First-principles data

Compound; Symmetry; System; Theory; Remark; Result; measured
CuAu-ordered CuAlS₂; -; -; PBEsol+D3; -; volume 18 Å³ per atom; CuAlS2 (I-42d): volume = 18.38 Å³/atom (diffraction)
Zr₄B₂TeSe; P-6m2, no. 187; -; r2SCAN meta-GGA; -; formation energy -1.1 eV per atom; -
Sr₃GaAlSi₂; Imm2, no. 44; -; r2SCAN meta-GGA; -; "permittivity at 633 nm (ε1) 11; permittivity at 633 nm (ε2) 13"; -
VFeSb(110)/InP(110) heterojunction; -; -; r²SCAN+rVV10 with HSE06 band edges; -; "valence offset (film less substrate) 0.63 eV; conduction offset (film less substrate) 0.69 eV"; -
VIrP; Pnma, no. 62; -; r2SCAN meta-GGA; -; volume 14 Å³ per atom; -
Y2ScAg3; P4/mmm; -; r2SCAN meta-GGA; metallic, and in good metals electrons carry most of the heat; "electronic thermal conductivity by Wiedemann Franz at 300 K 35 W/(m K); bulk over shear modulus 2.53; longitudinal sound speed 4.19 km/s; transverse sound speed 2.13 km/s; mean sound speed 2.39 km/s; Debye temperature 252 K; minimum lattice thermal conductivity 0.59 W/(m K)"; -
Bi₂MnCrO₆; P1, no. 1; (110) surface plane, terminated by O over O, O and 2 Bi and, on the other side, terminated by O over O and O; r²SCAN+U; -; "mean surface energy 0.90 J/m²; mean tensile surface stress averaged over directions 0.6 N/m"; -
Mg2ZnTe3; Cc; holes; r²SCAN+SOC; -; "Seebeck coefficient at 300 K (doping 1e+18 per cm³) 518 μV/K; Seebeck coefficient at 300 K (doping 1e+19 per cm³) 323 μV/K; Seebeck coefficient at 300 K (doping 1e+20 per cm³) 145 μV/K; Seebeck coefficient at 300 K (doping 1e+21 per cm³) 42 μV/K"; -
CuAl₂(110) grown on Cu₂GeTe₃(010); -; -; r²SCAN+rVV10; -; "work of separation 1.04 J/m²; shortest distance across 2.42 Å; contact potential -0.119 eV"; -
CoZn2Ga; Pmmn; -; r2SCAN meta-GGA; -; "states at the Fermi level per eV per atom of its element (Co 3d) 1.07; states at the Fermi level per eV per atom of its element (Zn 3d) 0.010; states at the Fermi level per eV per atom of its element (Ga 4s) 0.054; states at the Fermi level per eV per atom of its element (Ga 4p) 0.28"; -
Zn₄B₆O₁₃; I-43m, no. 217; Be at the B position; r²SCAN with HSE06 band edges; further charges may be stable; "zero phonon line (electron capture at charge 0) 3.74 eV; relaxation energy (electron capture at charge 0) 1.01 eV; mean phonon energy (electron capture at charge 0) 105 meV; lower bound on the Huang Rhys factor (electron capture at charge 0) 9.6; classical barrier to nonradiative capture (electron capture at charge 0) 1.85 eV; emission peak if radiative (electron capture at charge 0) 2.73 eV"; -
BaLaAuTeSe₂; Cmcm, no. 63; -; r²SCAN+rVV10; -; "mean Bader basin volume (Ba) 28.1 Å³; mean Bader basin volume (La) 21.9 Å³; mean Bader basin volume (Au) 25.1 Å³; mean Bader basin volume (Te) 38.1 Å³; mean Bader basin volume (Se) 35.9 Å³"; -
HgCdSTe; R3m, no. 160; -; Stillinger-Weber (force field); -; "elastic constant C44 20.09 GPa; Poisson's ratio (Hill average) 0.317; longitudinal speed of sound in a polycrystal 3.386 km/s; transverse speed of sound in a polycrystal 1.754 km/s; elastic Debye temperature 190.1 K"; -
AlPO₄; P6₂22, no. 180; holes in the valence band; HSE06+SOC; -; "Seebeck coefficient at 300 K (doping 1e+18 per cm³) 795 μV/K; Seebeck coefficient at 300 K (doping 1e+19 per cm³) 596 μV/K; Seebeck coefficient at 300 K (doping 1e+20 per cm³) 399 μV/K; Seebeck coefficient at 300 K (doping 1e+21 per cm³) 205 μV/K"; -
ZrNbGeC; P-3m1; -; r2SCAN meta-GGA; -; "absorption of a small sphere in water (400 to 700 nm) 13 μm²/μm³; absorption of a small sphere in water (700 to 1350 nm) 6.0 μm²/μm³"; -
La₄MgRu₂; P1, no. 1; -; r2SCAN meta-GGA; -; "mean Bader basin volume (La) 30.3 Å³; mean Bader basin volume (Mg) 26.7 Å³; mean Bader basin volume (Ru) 30.4 Å³"; -
CsCu3S2; P-3m1; -; GW (G0W0@r²SCAN); -; "quasiparticle weight at valence top 0.70; quasiparticle weight at conduction bottom 0.79"; -
Ca₄Sb₂O(001) grown on RbCl(100); -; -; r²SCAN+rVV10; -; "work of separation 0.619 J/m²; shortest distance across 2.91 Å; interface dipole 1.87 eV"; -
HfSSe; P3m1, no. 156; -; HISS; -; theoretical smallest direct gap 1.875 eV; -
KI(100)/InNbO₄(11-1) heterojunction, lattice match 2; -; -; r²SCAN+rVV10 with HSE06 band edges; -; "valence offset (film less substrate) 1.42 eV; conduction offset (film less substrate) 1.26 eV"; -
KLi6RuO6; R-3m; -; HSE06 hybrid DFT; -; theoretical band gap 3.3 eV; -
Hf₂Al₃; Fdd2, no. 43; -; r2SCAN meta-GGA; -; bulk modulus 122 GPa; -
Rb2Cu(H2P2O7)2·2H2O; P-1; -; r²SCAN shifted to the HSE06 gap; -; "refractive index at 589 nm (at 41° from b) 1.47; refractive index at 589 nm (at 32° from a) 1.47; refractive index at 589 nm (at 34° from c) 1.51"; -
Rb2CuTaSe4; Fddd; at 300 K; r²SCAN+rVV10; -; "lattice thermal conductivity 0.74 W/(m K); isotopically pure lattice thermal conductivity 0.75 W/(m K); lattice thermal conductivity in 100 nm grains 0.62 W/(m K); lattice thermal diffusivity 0.57 mm²/s; isochoric heat capacity 1.31 MJ/(m³ K); heat capacity weighted anharmonic linewidth percent of frequency 4.2"; -